Calculated properties

According to r2SCAN+rVV10, Br3 Ge1 Rb1 (Pna2_1) has a magnetization M of 0.00 μ_B/atom.

At the HSE06 hybrid DFT level, B1 F1 O3 Pb2 (Cm) shows a volume of 18.0 Å³/atom. In experiments on B1 F1 O3 Pb2 (P63/m), the volume is 15.75 Å³/atom (296 K, diffraction).

At the r2SCAN meta-GGA level, cubic perovskite AgTaO3 (in the KTaO3 lattice) shows a computed minimum direct band gap of 2.581 eV.

At the DFT (PBE) level, Fe1 S2 Se2 Zr2 (Cm) ((001) biaxial strain, ε = +1%) shows a lattice constant a of 14.09 Å, a b lattice parameter of 3.762 Å, a cell parameter along the c axis of 6.457 Å, a ρ of 5.027 g/cm^3, a mean distance to the closest neighbouring atom of 2.420 Å and a distance from iron to the closest atom in its first coordination shell of 2.236 Å.

At the MACE-MPA-0 (machine-learned potential) level, O at the N position (O_N) (site 3 of 4) in alpha-Si3N4 (P31c) (sublattice concentration 1/16) shows a ΔE_sub of -1.64 eV.

According to r2SCAN, GaAs containing 10^18.1 Be atoms/cm³, grown at 600 °C and anion richness 0.42 (0 = anion-poor, 1 = anion-rich) (remark: an upper limit) has a log₁₀(compensating charge density/cm⁻³) of 12.

According to HSE06 hybrid DFT, Hg2 Mo1 O8 Te2 (C2/c) has a computed band gap with SOC of 4.40 eV and an energy relative to the most stable decomposition products of 17 meV/atom.

At the r2SCAN meta-GGA level, Cu2 La2 Pb1 (P4/mbm) shows an enthalpy of formation of -0.40 eV/atom.

At the r2SCAN+U level, Co1 Cs3 F6 (C2/m) shows a ρ of 4.57 g/cm^3 and an energy relative to the most stable decomposition products of -12 meV/atom.

According to r2SCAN+rVV10, F1 H1 O1 Zn1 (R3m) has a volume of 10.0 Å³/atom. Experimentally, F1 H1 O1 Zn1 (Pnma) has a volume of 9.38 Å³/atom (diffraction).

At the DFT (PBEsol) level, pyrite FeS2 (Pa-3) (at 15 GPa) shows a volume of 11.8 Å³/atom. Experiment gives FeS2 (Pa-3) at ambient pressure a volume of 13.25 Å³/atom (295 K, diffraction).

According to DFT (PBEsol), Cu1 Ni1 Ru2 (P3m1) has an elastic Debye temperature θD of 445.9 K.

According to PET-OMAD-S (machine-learned potential), B2 MgRh has a volume of 14.6 Å³/atom. In the lab, MgRh (Pm-3m) shows a volume of 14.88 Å³/atom (diffraction).

At the optB86b-vdW level, Co3 Fe1 (R-3m) shows a N(E) within ~0.2 eV of EF of 1.152 states/eV per atom, a Fermi velocity averaged over the Fermi surface of 2.882 10⁵ m/s, a spin polarization near EF of -47.04 % and a max. atomic spin moment ms of 2.217 μB.

At the r2SCAN meta-GGA level, La6Co13Sb (I4/mcm) shows a maximum local moment m_max of 1.89 μB, a saturation magnetic polarisation Js of 0.63 T, a Fermi-level spin polarization magnitude of 40 % and an energetic preference for ferromagnetism over the lowest-lying alternative ordering of 13 meV per magnetic atom.

At the r2SCAN meta-GGA level, Hf2 P3 Se1 (P4mm) shows an enthalpy of formation of -1.08 eV/atom.

At the r2SCAN meta-GGA level, Al1 Ga1 O6 Si2 (P1) shows a ρ of 2.81 g/cm^3 and a cohesive energy of the solid of 6.00 eV/atom.

At the r2SCAN+D4 level, Cl3 F1 S1 (I-42m) shows a ρ of 2.08 g/cm^3.

According to r2SCAN meta-GGA, MgPt2Si (P21) has an enthalpy of formation of -0.79 eV/atom.

At the r2SCAN meta-GGA level, Ag1 Cl2 Li1 (P4/mmm) shows a volume of 19.9 Å³/atom.

At the r2SCAN meta-GGA level, Ge1 Mg1 Ni1 (P4/nmm) shows a ρ of 5.54 g/cm^3, an energy relative to the most stable decomposition products of 28 meV/atom, a cohesive energy of the solid of 3.75 eV/atom and a density of states at the Fermi level of 0.56 per eV per atom.

According to DFT (PBEsol), Pb1 Pd3 S2 Zn1 (R-3m) has a volume of 18.6 Å³/atom.

At the DFT (PBE) level, K2NaGaP2 (Ibam) (+1.5% uniaxial strain along [010]) (remark: doubtful) shows a hole eff. mass (directional harmonic avg.) of 0.513 m0.

According to r2SCAN+rVV10, α-NaN3 has a magnetization M of 0.00 μ_B/atom.

According to r2SCAN meta-GGA, wurtzite AlN (P6_3mc) ((0001) biaxial strain, ε = -2.25%) has a hole eff. mass (directional harmonic avg.) of 0.869 m0.

At the DFT (PBEsol) level, LiGa (Fd-3m) (-3% biaxial strain in the (001) plane) (remark: without LO-TO splitting) shows a highest phonon wavenumber at q = 0 (without LO–TO splitting) of 384 cm^-1.

According to the Bethe-Salpeter equation (on r2SCAN's bands), Na1 O5 P1 Ti1 (P2_1/c) (gap: G0W0) has a BSE binding energy of the lowest singlet exciton of 1.629 eV, an energy separation from S1 to the first bright excitonic state of 349 meV, an energy of the first non-dark singlet exciton relative to the lowest singlet of 0.000 meV and an energy of the lowest singlet exciton relative to the lowest triplet of 164.0 meV.

At the DFT (PBEsol) level, C2 Nb1 Zr1 (P-3m1) (remark: without LO-TO splitting) shows a highest phonon wavenumber at q = 0 (without LO–TO splitting) of 616 cm^-1.

At the r2SCAN meta-GGA level, BaTc2As2 (I4/mmm) (remark: the magnetic order is undecided) shows a magnetization M of 0.34 μ_B/atom.

According to r2SCAN meta-GGA, Au1 Cs2 Cu1 S4 (Amm2) has an enthalpy of formation of -0.70 eV/atom.

At the the Bethe-Salpeter equation (on r2SCAN's bands) level, NbSF3 (Imm2) shows a BSE binding energy of the lowest singlet exciton of 2.443 eV, an energy separation from S1 to the first bright excitonic state of 1341 meV, an energy of the first non-dark singlet exciton relative to the lowest singlet of 385 meV and an energy of the lowest singlet exciton relative to the lowest triplet of 631.7 meV.

At the WC level, Cd3 Pb1 (Pm-3m) (remark: doubtful: it includes the strain energy of another functional's geometry) shows a mixing energy relative to Pb and Cd in the Fm-3m structure of 50.25 meV/atom.